Simulation summary

With HSE06+SOC, we obtain for conduction electrons in orthorhombic Ga₂GeO₅ (Pnnm, No. 58) a highest power factor over relaxation time (900 K) of 12 ×10¹⁰ W/(m K² s).
Calculations on orthorhombic Ba₂MgP₂ (Ibam, No. 72) with HSE06+SOC yield a undoped conductivity over relaxation time (600 K) of 1.5e-05 ×10¹⁸ per Ω m s and a undoped conductivity over relaxation time (900 K) of 0.0020 ×10¹⁸ per Ω m s.
With HSE06, we obtain for electrons in Ba2SmSbO6 (Fm-3m) a Seebeck coefficient at 900 K (doping 1e+18 per cm³) of -541 μV/K, a Seebeck coefficient at 900 K (doping 1e+19 per cm³) of -346 μV/K, a Seebeck coefficient at 900 K (doping 1e+20 per cm³) of -187 μV/K and a Seebeck coefficient at 900 K (doping 1e+21 per cm³) of -110 μV/K.
With HSE06 on a learned potential's paths, we obtain for Y vacancy (V_{Y}) diffusion in cubic Y₂O₃ (ion charge: 3, path: the easiest) a migration barrier of 2.44 eV.
With HSE06, we obtain for tetragonal YOI (P4/nmm, No. 129) a computed band gap of 4.43 eV.
With HSE06, we obtain for monoclinic SrRh₂(SeO₃)₄ (P2/m, No. 10) an electronic permittivity of 4.11, a refractive index of 2.03, a birefringence of 0.145, a reflectance below the gap of 0.115 and an electronic polarisability of 32.2 Å³ per formula unit.
Calculations on trigonal VSi₂C₃ (P3m1, No. 156) with MS1 yield a net magnetic moment of 0.17 μB per atom.
Calculations on orthorhombic Cs₂PdBr₂Cl₂ (Cmmm, No. 65) with r²SCAN+rVV10 yield an electron density of states mass of 2.3 m_e, an effective density of conduction states at 300 K of 8.8e+19 per cm³, a distance to the next conduction band of 3.45 eV, a hole mass of 7.8 m_e, a hole density of states mass of 5.8 m_e and an effective density of valence states at 300 K of 3.5e+20 per cm³.
With r2SCAN, we obtain for monoclinic Rh₃PtBi₄ (P2/m, No. 10) a reflectance (450 nm) of 48 %, a reflectance (550 nm) of 54 %, a reflectance (633 nm) of 63 % and a reflectance (650 nm) of 64 %.
Calculations on Ba2Fe2P2N (C2/m) with r2SCAN yield a largest spin moment within a sphere of 2.67 μB.
When Fe2AlB2 (Cmmm) is measured, the saturation moment per atom is 0.5 μB (orthorhombic AlFe2B2 type, powder, SQUID magnetometry). Calculations on Fe₂AlB₂ MAB phase with r²SCAN+SOC yield a magnetic anisotropy constant of 0.18 MJ/m³, a magnetic anisotropy energy of 0.025 meV per magnetic atom, a magnetic anisotropy field of 0.59 T, a magnetic hardness parameter of 0.62, a bound on the energy product of 118 kJ/m³ and a spin magnetisation of 0.77 T.
With SCAN, we obtain for trigonal Nb₃Cr₂Mo₄ (P3̄m1, No. 164) (on the lattice of Nb3W2Mo4) (remark: doubtful) a density of states within about 0.2 eV of the Fermi level of 0.667 states/eV per atom.
With r²SCAN+rVV10, we obtain for monoclinic Tl₃TmY₂S₆ (C2/m, No. 12) (remark: 4f levels left out) a computed least direct gap of 2.20 eV, a computed band gap with spin-orbit coupling of 1.54 eV and a computed least direct gap with spin-orbit coupling of 1.98 eV.
With HSE06, we obtain for orthorhombic Li₅MgSbTe₂ (Imm2, No. 44) a computed least direct gap of 2.36 eV and a computed band gap with spin-orbit coupling of 2.19 eV.
With r²SCAN+rVV10, we obtain for C11H9N5S (P-1) an electron density of states mass of 11 m_e, an effective density of conduction states at 300 K of 9.5e+20 per cm³, a distance to the next conduction band of 0.19 eV, a hole mass of 12 m_e, a hole density of states mass of 10 m_e and an effective density of valence states at 300 K of 8e+20 per cm³.
As measured, MnSb2O6 (P-31m) has a saturation moment per atom of 0.5444 μB (powder, in a saturating field, 2.4 K, pulsed-field magnetisation up to 25 T). Calculations on trigonal MnSb₂O₆ (P3̄1m, No. 162) with r²SCAN+U yield a net magnetic moment of 0.00 μB per atom.